- Ag₄NiF₇ (space group P-1, triclinic): r2SCAN+U mean Bader charge on silver atoms 0.89 e, mean Bader charge on nickel atoms 1.49 e, mean Bader charge on fluorine atoms -0.72 e
- monoclinic Sr₂CaWO₆: PBEsol a 5.723 Å, lattice constant b 5.861 Å, unit cell dimension c 9.971 Å, β angle 125.18 deg; vs experimental value: a = 5.77, b = 5.854 Å (powder X-ray diffraction, on the paper's own axes)